PdNi4Mo (F-43m) by DFT-r2SCAN → unscreened Drude plasma energy 3.08 eV, lowest plasmon excitation energy 9.24 eV, plasmonic quality factor −ε1/ε2 at 633 nm 0.48, solar absorptance of an opaque sample 31 %, daylight transmittance of a 10 nm film 15 %, mean interband ε″ (800–2500 nm) 78
Ta2MnZn2O8 (C2/c) by r²SCAN+U → magnetization M 0.0 μB per atom
ordered BaGa1.5Al2.5 (Ibam) by DFT-r2SCAN (remark: metallic, and in good metals electrons carry most of the heat) → K/G 1.38, longitudinal acoustic velocity 4.98 km s⁻¹, transverse wave speed cT 3.02 km s⁻¹, Debye velocity 3.34 km s⁻¹, TD 350 K, theoretical minimum κL 0.76 W/(m·K)
PaEuP2 (R-3m) by DFT-r2SCAN → per-atom electron population of the occupied Eu(5d) states 1.7, per-atom electron population of the occupied Eu(4f) states 6.8, barycentre of the filled part of the Eu 4f band referenced to the Fermi energy -0.39 eV, per-atom electron population of the occupied Pa(6d) states 2.9, per-atom electron population of the occupied Pa(5f) states 1.5, barycentre of the filled part of the Pa 5f band referenced to the Fermi energy -1.58 eV
ordered BeSe0.5S0.5 (I-42d), point defect Li_Be by r²SCAN with HSE06 band edges (remark: further charges may be stable) → zero-phonon transition energy for electron capture by the q = 0 defect 3.02 eV
VTa2O6 (C2/m), at 300 K by r²SCAN+U → κL,a 5.4 W/(m·K), κ_lat (b axis) 6.5 W/(m·K), κ_lat (c axis) 4.2 W/(m·K)
Cd2HgMgS4 (I-42m), point defect V_Hg, in the growth that favours it most by r²SCAN+rVV10 with HSE06 band edges (remark: further charges may be stable) → charge-state +4 formation energy (EF at the VB maximum) 1.42 eV, charge-state +3 formation energy (EF at the VB maximum) 1.51 eV, charge-state +2 formation energy (EF at the VB maximum) 1.45 eV, charge-state 0 formation energy (EF at the VB maximum) 2.83 eV, charge-state -1 formation energy (EF at the VB maximum) 3.40 eV, charge-state -2 formation energy (EF at the VB maximum) 4.63 eV
Ga2BaSe4 (Cccm) by DFT-r2SCAN → Debye characteristic temperature from elastic data 200.0 K
NiPt6Ru (P4/mmm), on the lattice of RuIr6Ni by HSE12s (remark: doubtful) → maximum atom-resolved spin moment 2.600 Bohr magnetons
GaHf4C2Se (P-6m2) by DFT-r2SCAN → NN Hf–C separation 2.28 angstrom, NN Hf–Se separation 2.75 angstrom, NN Hf–Ga separation 2.94 angstrom
Zn3Au2Gd (P6/mmm) by DFT-r2SCAN → mean Bader charge on gadolinium atoms 1.63 e, mean Bader charge on gold atoms -0.97 e, mean Bader charge on zinc atoms 0.10 e
Cs(NH3)NH2 (Pnma), P on N's site, site 4c at 0.14 0.25 0.38 by r²SCAN with HSE06 band edges → zero-phonon transition energy for electron capture by the q = +1 defect 2.99 eV, lattice relaxation energy for electron capture by the +1 charge state 1.44 eV, mean phonon energy ħω for electron capture at q = +1 51 meV, classical electron capture barrier ΔEb (initial charge +1) 0.41 eV, peak emission energy Eem for electron capture at charge +1 (if radiative) 1.55 eV, spectral width of the emission at T = 300 K (e⁻ capture, initial q = +1) 0.74 eV
Pb(001)/LaGaO3(120) interface by r²SCAN+rVV10 with HSE06 band edges → ΦBn 2.12 eV
Al5ZnCo6 (Cmmm) by DFT-r2SCAN → volume 11 Å³ per atom
HgYCsF6 (P312), +2% uniaxial strain along [0001] by DFT-PBEsol → volume 22 Å³ per atom
GeO2 (P1) by DFT-PBEsol → lowest zone-center optical phonon frequency (negative if imaginary) 21.19 1/cm, average high-frequency dielectric constant 2.436, orientationally averaged refractive index in the long-wavelength limit 1.561 [observed: GeO2 (P42/mnm): electronic permittivity 4.4 (along c); GeO2 (amorphous): refractive index 1.607 (at 589 nm)]
PtV2Si2 (P4/mbm) by DFT-r2SCAN → magnetization M 0.0 μB per atom
Zn4AuCu2Pt (Pmm2) by DFT-r2SCAN → per-atom electron population of the occupied Pt(5d) states 9.4, barycentre of the filled part of the Pt 5d band referenced to the Fermi energy -3.64 eV, per-atom electron population of the occupied Cu(3d) states 9.8, barycentre of the filled part of the Cu 3d band referenced to the Fermi energy -3.13 eV, per-atom electron population of the occupied Au(5d) states 9.8, barycentre of the filled part of the Au 5d band referenced to the Fermi energy -5.53 eV
ordered Ta0.2Nb0.8Rh (P4/mmm) by DFT-r2SCAN → B0 240 GPa
Pt2Gd (Fd-3m) by revPBE → a 7.766 angstrom [observed: a = 7.637 Å (MgCu2 type)]
Ag2Ba2SeSF2 (P4mm) by DFT-r2SCAN → highest LO frequency of the IR-active modes 345 1/cm
ZrSrO3 (Pnma), point defect O_i, in the growth that favours it most by r²SCAN with HSE06 band edges → ΔHf (EF = E_VBM + Eg/2) 2.00 eV
Mn3Si (Pm-3n) by OFR2 (remark: doubtful) → formation energy per atom -0.2 eV per atom [observed: Mn3Si (Fm-3m): formation enthalpy -114 kJ/mol, or -0.295 eV/atom (298 K)]
FeSr3O4F (I4/mcm) by r²SCAN+U → single-crystal elastic constant C11 146 GPa, single-crystal elastic constant C12 60.5 GPa, single-crystal elastic constant C13 61.9 GPa, single-crystal elastic constant C33 191 GPa, single-crystal elastic constant C44 54.2 GPa, single-crystal elastic constant C66 55.2 GPa